Computed values

Crystal  Space group  Case  experiment  Functional  Remark  Result
ErBi2O4Cl  P4/mmm  -  -  r²SCAN  -  average net Bader charge per Er atom 2.26 e; average net Bader charge per Bi atom 1.89 e; average net Bader charge per O atom -1.31 e; average net Bader charge per Cl atom -0.78 e
ZrSn2Se6  P-31c  -  -  rev-vdW-DF2  -  DOS within ~0.4 eV of E_F 0.383 states/eV per atom
BaPr2CoS5  I4/mcm  -  -  r²SCAN  -  one-dimensional r.m.s. amplitude of vibration of barium atoms at 298 K 0.111 angstrom; one-dimensional r.m.s. amplitude of vibration of praseodymium atoms at 298 K 0.084 angstrom; one-dimensional r.m.s. amplitude of vibration of cobalt atoms at 298 K 0.090 angstrom; one-dimensional r.m.s. amplitude of vibration of sulfur atoms at 298 K 0.101 angstrom
S in place of Ge at the interface of NiGe(101) on Ge(111)  -  1.79×10¹⁴ per cm²  -  HSE  a coarse k-mesh; an idealized interface; the same calculation in r2SCAN failed its lab check  dopant-induced shift of the electron Schottky barrier -0.10 eV
ZnRa2TeO6  P63mc  -  -  r²SCAN  -  optical dielectric constant calculated with r2SCAN 4.01
FeCo8S8  Fm-3m  -  -  r²SCAN  -  ρ 5.72 g/cm³
(0001)-oriented NiAs-type TiSb surface  P63/mmc  outermost layer a half layer of Ti, subsurface Sb  -  r²SCAN  -  work function 3.1 eV
Sn3NiBa  I4mm  -  -  r²SCAN  -  lowest zone-centre optic mode frequency (negative when imaginary) 77.13 cm^-1
ScMn2BC  Cmcm  (001) surface, ending in ScB over Mn  -  r²SCAN  -  work function 3.2 eV
Hf3Lu4O12  P-1  -  -  r2SCAN+U, at the ground state's structure  -  estimated energy of the trivalent cerium 5d state below the bottom of the conduction band 0.63 eV
Au2Cu3Pd3  Pmmm  -  -  r²SCAN  -  Re ε_r at 633 nm wavelength -8.9; dielectric loss factor ε″ at 633 nm wavelength 16
KTl(SH)2  I4/m  -  -  r²SCAN  -  in-plane electron effective mass m*_ab 0.37 mₑ; electron m* (∥ c) 0.26 mₑ
AlTi4N2S  P-6m2  -  -  r²SCAN  -  mean interband ε″ (800–2500 nm) 33
C13H15NO2  P-1  -  -  HSE  -  calculated electronic band gap 4.0 eV
Sn4Pd15V  P4/mmm  -  -  r²SCAN  -  elastic modulus c11 236 GPa; elastic modulus c12 136 GPa; elastic modulus c13 136 GPa; elastic modulus c33 234 GPa; elastic modulus c44 78.1 GPa; elastic modulus c66 79.6 GPa
Zn4Ag3Cu  P4/mmm  -  -  r²SCAN  -  unscreened free-carrier plasma energy ħω_p 8.97 eV; smallest eigenvalue of the unscreened plasma frequency tensor 8.51 eV; lowest volume plasmon energy E_p 10.63 eV; localized surface plasmon resonance quality factor −ε_1/ε_2 at 633 nm 2.0; solar absorptance at zero transmittance 18 %; daylight transmittance of a 10 nm film 39 %
Fd-3m Ti2C(100) on Pm-3m HfIr3(100)  -  -  -  r2SCAN+rVV10  -  ideal work of separation (W_sep) 4.91 J/m²; minimum distance across the interface d_min 2.05 angstrom; work function difference (Ti2C minus HfIr3) -1.35 eV
PtAg2F6  P-3m1  -  -  SCAN  without LO-TO splitting  ω_max(Γ) 579 cm^-1
AlIn3Sb4  I-42m  neutral vacant In site, Wyckoff 4d, x = 0, y = 0.5, z = 0.25, indium-rich growth conditions  -  r2SCAN+rVV10  -  defect formation energy without geometry optimisation 3.46 eV
HfRh6In5  Cmmm  -  -  r²SCAN  -  shear elastic modulus 69.0 GPa; modulus of elasticity in tension 183 GPa; Poisson's coefficient ν 0.33; ρ 11.5 g/cm³; bulk modulus under hydrostatic loading 175 GPa; universal anisotropy index A^U 0.78
Fe2BP3O12  P63/m  -  a = 8.035, c = 7.416 Å (293 K, diffraction)  LAK  -  a-axis length 8.044 angstrom; lattice parameter c 7.445 angstrom
Al2SrGe2O8  P-3  -  -  HSE  -  electronic dielectric constant 2.55; RI 1.60; birefringence Δn 0.000; reflectance R (hν < E_g) 0.053; high-frequency polarizability α_∞ 15.5 Å³ per formula unit
a-Si-Bi-Hf-O (cation ratio Si:Bi:Hf = 60:25:15)  -  -  -  r2SCAN+rVV10  a learned potential made the glass  harmonic specific heat at 500 K 0.476 J/(g K); harmonic specific heat at 600 K 0.500 J/(g K)
Ru4VHf3  P4/mmm  -  -  r2SCAN+SOC  -  vanadium orbital moment m_orb for S ∥ a -0.011 μ_B; V orbital moment for magnetization along the b axis -0.005 μ_B
Ga2In2Ag  P4/mbm  -  -  r²SCAN  -  average net Bader charge per Ag atom -0.29 e; average net Bader charge per In atom 0.25 e; average net Bader charge per Ga atom -0.10 e
Al2In2B3N7  Imm2  -  -  r2SCAN+rVV10  -  CBM effective mass 0.33 mₑ
Mg8PdPt2  Immm  -  -  r²SCAN  -  unscreened free-carrier plasma energy ħω_p 5.46 eV; smallest eigenvalue of the unscreened plasma frequency tensor 4.02 eV; lowest volume plasmon energy E_p 12.76 eV; localized surface plasmon resonance quality factor −ε_1/ε_2 at 633 nm 1.5; solar absorptance at zero transmittance 26 %; daylight transmittance of a 10 nm film 43 %
Au6Pt3Co7Mg3Ag7O26  R3  -  -  r2SCAN+U  -  E_f -1.0 eV/atom
Al8TiSc3  R3m  -  -  r²SCAN  -  volume per atom 17 Å^3/atom
Cu2PdTe6  P-31m  -  -  r2SCAN+rVV10  -  perceptual lightness L* 93; redness (a*) 0.00; yellowness (b*) 2; metric chroma C*_ab 2
Ir2AgS4  C2/m  -  -  HSE  -  net spin moment 0.0 μB per atom
(11-20)-oriented CrKSeTe surface  R3m  film thickness 7.9 Å  -  GGA-PBEsol  -  largest atomic spin magnetic moment 3.071 μ_B